Calculated properties

With EAM (force field), we obtain for AgAl3 [I4/mmm] a Hill-averaged shear modulus G_H of 26.57 GPa, a Young's modulus (Voigt–Reuss–Hill average) of 73.00 GPa, an elastic modulus C11 of 123.0 GPa, an elastic modulus C12 of 83.76 GPa, an elastic modulus C13 of 82.74 GPa and an elastic modulus C33 of 122.2 GPa.
Calculations on VTaN2 [Imm2] with r2SCAN meta-GGA yield a Hill-averaged shear modulus G_H of 255.3 GPa, a Young's modulus (Voigt–Reuss–Hill average) of 616.0 GPa, a ν (Hill average) of 0.206, a longitudinal sound speed in the polycrystalline material of 7.885 km s⁻¹, a S-wave velocity of the polycrystalline material of 4.796 km s⁻¹ and a Debye temperature (elastic) of 739.1 K.
With PET-MAD-S 1.6 (machine-learned potential), we obtain for rock-salt NbC [Fm-3m] a Hill-averaged shear modulus G_H of 104.5 GPa, a Young's modulus (Voigt–Reuss–Hill average) of 269.5 GPa, an elastic modulus C11 of 495.4 GPa, an elastic modulus C12 of 71.99 GPa, an elastic modulus C44 of 62.39 GPa and a ν (Hill average) of 0.289. In experiments on it, the shear modulus is 198 GPa (room-temperature experiment of Brown et al. 1966), the Young's modulus is 580 GPa, the C11 is 620 GPa (rock salt, single crystal), the C12 is 200 GPa (rock salt, single crystal), the C44 is 150 GPa (rock salt, single crystal) and the Poisson's ratio is 0.22 (cubic, 293 K).
With DFT (PBEsol), we obtain for antifluorite dimagnesium germanide (at a pressure of 3 GPa) a Hill-averaged shear modulus G_H of 47.47 GPa, a Young's modulus (Voigt–Reuss–Hill average) of 114.4 GPa, an elastic modulus C11 of 128.1 GPa, an elastic modulus C12 of 32.86 GPa, an elastic modulus C44 of 47.38 GPa and a ν (Hill average) of 0.205. As measured, Mg2Ge (Fm-3m) at ambient pressure has a shear modulus of 46.9 GPa (single crystal, isotropic average of measured single-crystal elastic constants), a C11 of 117.9 GPa, a C12 of 23 GPa (single crystal, 298 K, adiabatic) and a C44 of 47 GPa (single crystal, 298 K, adiabatic).